Computed values

Sr6CaZr(BO3)6 (space group R-3) / hybrid DFT (HSE06) / calculated least direct gap: 6.12 eV / calculated band gap with spin-orbit coupling: 6.07 eV
Al2CaAs2O7 (space group #155) / hybrid DFT (HSE06) / calculated least direct gap: 5.69 eV / calculated band gap with spin-orbit coupling: 5.57 eV / density: 3.38 g/cm³ / energy above competing phases: 8 meV/atom
SbO2 (space group #52) / DFT (r2SCAN) / calculated least direct gap: 2.63 eV / calculated band gap with spin-orbit coupling: 2.63 eV; vs expt.: SbO2 (Pna21): band gap 3.26 eV (powder, UV-vis absorption at room temperature)
MgY2Se4 spinel / GW (G0W0 from r²SCAN) / calculated least direct gap: 2.98 eV / quasiparticle weight at valence top: 0.78 / quasiparticle weight at conduction bottom: 0.80 / calculated band gap with spin-orbit coupling: 2.85 eV / calculated least direct gap with spin-orbit coupling: 2.85 eV
CmH2I (space group #166) / r²SCAN+rVV10 / calculated least direct gap: 2.10 eV
chalcopyrite AlInAs2 / r²SCANh / calculated least direct gap: 1.80 eV / calculated band gap with spin-orbit coupling: 1.70 eV / density: 4.79 g/cm³ / energy above competing phases: 2 meV/atom
Ba3B2S6 (space group C2/c) / hybrid DFT (HSE06) / calculated least direct gap: 3.11 eV / calculated band gap with spin-orbit coupling: 3.10 eV
Al2MgSiO6 (space group #146) / hybrid DFT (HSE06) / calculated least direct gap: 7.77 eV
PuKI6 (space group #148) / hybrid DFT (HSE06) / calculated least direct gap: 0.54 eV
KCuRhBr6 (space group C2) / hybrid DFT (HSE06) / calculated least direct gap: 1.84 eV
FeY2LiO6 (space group #148) / hybrid DFT (HSE06) / calculated least direct gap: 2.62 eV
NbTiDyCaO4N2 (space group #7) / hybrid DFT (HSE06) (remark: 4f levels left out) / calculated least direct gap: 2.96 eV